Computed values

HSEsol+SOC run on chalcopyrite-type ZnGeP2, -1% biaxial strain in the (110) plane finished: calculated minimum direct energy gap = 1.775 eV, energy relative to the unstrained structure = 2.395 meV atom⁻¹, mean in-plane stress σ_∥ (positive = tensile) = -1.979 GPa [measured: unstrained ZnGeP2 (chalcopyrite, I-42d): smallest direct gap 2.34 eV (298 K, at Gamma)]
HSE run on (01-12) MgSnB2O6 surface (R-3, rhombohedral), terminated by a half-occupied layer of B2O2 over 2 O, from the bulk band edges finished: VBM depth below vacuum = 9.47 eV
r²SCAN run on aluminum chromium sulfide (Al2CrS4) (I-4, tetragonal), at 300 K finished: κ_ph = 6.6 W/m·K, lattice thermal conductivity without isotope scattering = 6.7 W/m·K, lattice thermal conductivity of a polycrystal with 100 nm grains = 3.8 W/m·K, lattice thermal diffusivity α_L = 4.1 mm²/s, constant-volume volumetric heat capacity ρc_v = 1.62 MJ/(m³ K), heat-capacity-weighted mean anharmonic linewidth relative to frequency (%) = 1.3
r2SCAN+rVV10 run on Te53Sb31As16 glass (remark: a learned potential made the glass) finished: gravimetric density = 5.795 g/cc, Young's modulus of elasticity = 22.372 GPa, average number of nearest neighbors per atom = 2.697, average bond length = 2.823 angstrom, formation energy = 0.039 eV/atom
r²SCAN run on Mg-Ni-Ga compound MgNi12Ga3 (P4/mmm, tetragonal) finished: Ni 3d partial density of states at the Fermi level per eV per Ni atom = 0.54, Ga 4s partial density of states at the Fermi level per eV per Ga atom = 0.12, Ga 4p partial density of states at the Fermi level per eV per Ga atom = 0.13
PET-OMat-S (machine-learned potential) run on In2PSb (Pmc21) finished: lowest optical phonon frequency at Γ (imaginary shown as negative) = 35.52 cm⁻¹
r2SCAN with HSE06 band edges run on crystalline Hf3TaN4 on a-Al2O3 (remark: a learned potential made the glass; doubtful) finished: p-type Schottky barrier height = 3.455 eV
r2SCAN+rVV10 run on AgMn2GeTe4 (I-42m) finished: modulus of rigidity = 10.6 GPa, Young's modulus of elasticity = 29.2 GPa, Poisson's ratio = 0.38, volumetric mass density = 5.32 g/cc, bulk modulus = 42.0 GPa, universal anisotropic index = 0.47
r2SCAN+rVV10 run on In0.77Ga0.17Sn0.06O1.53 glass (remark: a learned potential made the glass; this method failed its lab check; its conductivities tend to be low) finished: harmonic (Allen-Feldman) thermal conductivity at 100 K = 0.455 W/m·K, harmonic (Allen-Feldman) thermal conductivity at 150 K = 0.599 W/m·K, harmonic (Allen-Feldman) thermal conductivity at 200 K = 0.699 W/m·K, harmonic (Allen-Feldman) thermal conductivity at 250 K = 0.767 W/m·K, harmonic (Allen-Feldman) thermal conductivity at 400 K = 0.869 W/m·K, harmonic (Allen-Feldman) thermal conductivity at 500 K = 0.898 W/m·K
r2SCAN+rVV10 run on scandium zirconium nitride (ScZrN2) (P4/mmm, tetragonal) finished: V/N = 11.6 Å^3/atom
r2SCAN+rVV10 run on BiICl4 (C2/c, monoclinic) finished: effective mass of electrons = 1.50 m₀
r2SCAN+rVV10 run on GeSi2Te5 (P21/c, monoclinic) finished: volumetric mass density = 4.99 g/cc, cohesive energy per atom = 3.32 eV/atom, D(E_F) = 0.08 per eV per atom
r2SCAN + spin-orbit coupling run on inverse perovskite AlSc3C, electrons in the conduction band (remark: The undoped crystal's own electrons and holes change the coefficient by 10 μV/K or more up to 10²⁰ per cm³ at 300 K, up to 10²¹ at 600 K and up to 10²¹ at 900 K, and the second set's often at heavier doping and lower temperature too. Those values hang on the overlap, and on giving electrons and holes the same relaxation time. r2SCAN can close a real gap. HSE06 gives these bands no gap) finished: peak thermoelectric power factor per relaxation time at 300 K = 4.0 ×10¹⁰ W/(m K² s), peak thermoelectric power factor per relaxation time at 600 K = 14 ×10¹⁰ W/(m K² s), peak thermoelectric power factor per relaxation time at 900 K = 22 ×10¹⁰ W/(m K² s)
r2SCAN+rVV10 run on Na3LiNp2Se6 (C2/m) finished: mean Bader charge on sodium atoms = 0.86 e, mean Bader charge on lithium atoms = 0.91 e, mean Bader charge on neptunium atoms = 1.92 e, mean Bader charge on selenium atoms = -1.22 e
r2SCAN+rVV10 run on Ge43Te38Ag19 glass (remark: a learned potential made the glass; its conductivities tend to be high) finished: κ_min (Cahill-Pohl, 300 K) = 0.37 W/m·K, high-temperature k_min from the Cahill model = 0.38 W/m·K, v_L = 2.96 km/s, transverse sound velocity v_t = 1.57 km/s
SOGGA run on sodium aluminum nitride (NaAl11N12) (P1, triclinic), close pair (remark: doubtful: it includes the strain energy of another functional's geometry) finished: E(pair) − E(isolated defects) = -0.072 eV
r2SCAN+rVV10 run on C12H12NaO12Y (C2221, orthorhombic) finished: electron effective mass along the c axis = 1.9 m₀, electron m* (∥ a) = 3.2 m₀
r2SCAN+U run on yttrium manganese tin oxide (Y2MnSnO6) (R3, rhombohedral), at 600 K finished: lattice contribution to the thermal conductivity parallel to a = 3.8 W/m·K, lattice thermal conductivity along [010] = 3.8 W/m·K, c-axis lattice thermal conductivity = 3.5 W/m·K
r²SCAN run on Yb-Au-In compound YbAuIn2 (Cmcm, orthorhombic) finished: Yb 5d partial density of states at the Fermi level per eV per Yb atom = 0.38, Yb 4f partial density of states at the Fermi level per eV per Yb atom = 0.96, Au 5d partial density of states at the Fermi level per eV per Au atom = 0.050, In 5s partial density of states at the Fermi level per eV per In atom = 0.031, In 5p partial density of states at the Fermi level per eV per In atom = 0.24
r2SCAN+U run on MoTiLaSrO6 (Pc, monoclinic) finished: ΔE_f = -3.20 eV/atom
r2SCAN+U run on silver copper cobalt oxide (Ag2CuCoO4) (P2/m, monoclinic) finished: energy above hull (E_hull) = 1 meV atom⁻¹, volumetric mass density = 7.40 g/cc
r²SCAN run on zirconium silicide (Zr4Si7) (P-4m2, tetragonal), (116) surface plane finished: surface energy = 1.67 J/m2
r²SCAN run on Ca-Y-Pt-Sn compound CaYPt4Sn2 (P-6m2, hexagonal) finished: density of states at the Fermi level with spin-orbit coupling = 0.51 per eV per atom
r2SCAN with HSE06 band edges run on YAu/3C-SiC (100) interface (remark: this method failed its lab check) finished: n-type Schottky barrier height = 0.48 eV, p-type Schottky barrier height = 1.74 eV
r2SCAN+rVV10 run on Al2O3-SiO2-Ta2O5 glass (38.5 mol% Al2O3 and 9.6 mol% Ta2O5, balance SiO2) (remark: a learned potential made the glass; this method failed its lab check; its conductivities tend to be low) finished: AF thermal conductivity at 300 K = 0.887 W/m·K, thermal diffusivity D at T = 300 K = 0.432 mm²/s
r²SCAN run on Y-Rh-Al compound Y2Rh3Al (R-3m, rhombohedral) finished: unscreened Drude ħω_p = 4.10 eV, minimum unscreened ħω_p over polarizations = 3.43 eV, position of the lowest plasmon resonance = 11.75 eV, solar absorptivity of the opaque material = 41 %, daylight transmission at 10 nm thickness = 19 %, hyperbolic window width = 0.00 eV
r2SCAN + spin-orbit coupling run on sodium terbium selenide (NaTbSe2) (R-3m, rhombohedral), electrons in the conduction band finished: peak thermoelectric power factor per relaxation time at 300 K = 12 ×10¹⁰ W/(m K² s), peak thermoelectric power factor per relaxation time at 600 K = 34 ×10¹⁰ W/(m K² s), peak thermoelectric power factor per relaxation time at 900 K = 61 ×10¹⁰ W/(m K² s)
HSE06 + spin-orbit coupling run on ordered Hg0.5Cd0.5Te (I-42d, tetragonal), electrons in the conduction band finished: 600 K Seebeck coefficient when doped to 1e+18 carriers per cubic centimeter = -215 uV/K, 600 K Seebeck coefficient when doped to 1e+19 carriers per cubic centimeter = -84 uV/K
HSE06+D3(BJ) run on C16H22N2O4S (P1, triclinic), at 4 GPa finished: calculated minimum direct energy gap = 1.862 eV, m_h* (harmonic average over directions) = 0.747 m₀
r2SCAN+D3(BJ) run on YScV2O8 (I-4) finished: static relative permittivity = 20.1
r²SCAN run on calcium aluminum fluoride (Ca2AlF8) (C2/m, monoclinic) finished: vibrational free energy at 50 K = 53 meV atom⁻¹, vibrational free energy at 100 K = 52 meV atom⁻¹, vibrational free energy at 200 K = 41 meV atom⁻¹, vibrational free energy at 298 K = 21 meV atom⁻¹, vibrational free energy at 600 K = -77 meV atom⁻¹, vibrational free energy at 1000 K = -264 meV atom⁻¹
AM05 run on rock-salt NbC (Fm-3m) finished: bulk elastic modulus = 320 GPa [measured: bulk modulus 300 GPa (room-temperature experiment of Brown et al. 1966)]